Within r²SCAN+rVV10, UPdTlSe3 (#63) is found to have an electric field gradient V_zz at Tl of -8.50 ×10²¹ V/m² and a quadrupole asymmetry parameter for thallium of 0.85.
Within r²SCAN+rVV10, a Rh (111) coating on CeO2 (110) (remark: this method failed a lab check: a work of adhesion's change between two substrates) is found to have a work of separation (WoS) of 1.71 J/m², a work of adhesion (limited to the metal's work of cohesion) of 1.71 J/m² and a contact angle θ of 111 °.
NpPbTl2I8 (#10) was studied in r²SCAN+U, where its atomic volume equals 47.7 Å³ per atom.
Within r²SCAN+rVV10 with HSE06 band edges, Fm-3m PbSe(100) on F-43m AlAs(110) is found to have a valence band offset (PbSe relative to AlAs) of 0.53 eV.
Within r²SCAN+rVV10, tungsten sulfoselenide (#164) (at T = 600 K) is found to have a median group velocity of heat-carrying phonons along the direction of lowest thermal conductivity of 1.3 km/s and a κ-weighted median phonon lifetime for transport along the least conductive direction of 93 ps.
CeRb5O4 (#65) was studied in r²SCAN+rVV10, where its optical reflectivity R at 450 nm equals 9 %, its optical reflectivity R at 550 nm equals 6 %, its optical reflectivity R at 633 nm equals 4 % and its optical reflectivity R at 650 nm equals 3 %.
Experiment gives Cu2O(SeO3) (P213) a bulk modulus of 74.8 GPa (cubic, quoted from earlier high-pressure experiment). cubic copper oxyselenite was studied in r²SCAN, where its shear modulus equals 26.6 GPa, its Young's modulus of elasticity equals 70.5 GPa, its Poisson's ratio equals 0.32, its ρ equals 5.04 g cm⁻³, its bulk modulus equals 67.1 GPa and its elastic anisotropy (universal index) equals 0.04.
The (100) surface plane of Mg7La4Ge6 (#12) (terminated by a half layer of Mg, with Mg and Mg beneath) was studied in r²SCAN, where its scalar surface stress ½ Tr f (positive if tensile) equals 0.8 N/m.
Within HSE, VAlInF6 (#149) is found to have a maximum magnitude of the atomic-sphere moment μ(V) of 2.29 Bohr magnetons.
PbZnSe2 (R-3m) (at 1.5 GPa) was studied in r²SCAN, where its atomic volume equals 23.2 Å³ per atom.
Within r²SCAN+rVV10, Pm-3m NiAl(110) on I4/m Nb5Te4(110) is found to have a work of interfacial separation of 1.13 J/m², a shortest nearest-neighbor distance across the interface of 2.49 Å and a work function difference (NiAl minus Nb5Te4) of 0.886 eV.
Within r²SCAN+SOC, PrPt2 (Fd-3m) (remark: The undoped crystal's own electrons and holes change the coefficient by 10 μV/K or more up to 10²¹ per cm³ at 300 K, up to 10²¹ at 600 K and up to 10²¹ at 900 K, and the second set's often at heavier doping and lower temperature too. Those values hang on the overlap, and on giving electrons and holes the same relaxation time) is found to have an intrinsic S at T = 300 K (DOS scattering model) of -5 μV K⁻¹, an intrinsic S at T = 600 K (DOS scattering model) of 1 μV K⁻¹ and an intrinsic S at T = 900 K (DOS scattering model) of 6 μV K⁻¹.
Al2NiRuTi2 (#187) was studied in LAK, where its density of states within about 0.2 eV of the Fermi energy equals 0.672 states/eV per atom.
Sr3Pd4As4 (Immm) was studied in r²SCAN, where its lightness in the CIE L*a*b* color space equals 70, its CIELAB a* (+ red, − green) equals -1, its CIELAB yellow-blue coordinate b* equals 9 and its C*_ab equals 9.
Sr3CrTa2O9 (P-3m1) was studied in r²SCAN+U, where its electric field gradient V_zz at Cr equals 0.05 ×10²¹ V/m², its quadrupole asymmetry parameter for chromium equals 0.00, its magnitude of the Cr quadrupole coupling constant equals 0.198 MHz and its highest-frequency Cr NQR line equals 0.099 MHz.
Al2Pt2LaIn (#164) was studied in GGA-PBEsol, where its density of states within about 0.2 eV of the Fermi energy equals 0.509 states/eV per atom, its shear modulus (VRH average) equals 40.26 GPa, its Young's modulus (Voigt–Reuss–Hill average) equals 107.6 GPa, its elastic constant C11 equals 199.1 GPa, its elastic constant C12 equals 106.5 GPa and its elastic constant C13 equals 76.27 GPa.